The first electron affinity of the barium (Ba) atom is 14 kJ/mol.

Tables give the first electron affinity of lanthanum (La) as 54 kJ/mol.

Cerium (Ce)'s first electron affinity is 58 kJ/mol.

In the gas phase, praseodymium (Pr) has a first electron affinity of 11 kJ/mol as a free atom.

For neodymium (Nd), the first electron affinity is 9.4 kJ/mol.

The element europium (Eu) has a first electron affinity of 11 kJ/mol.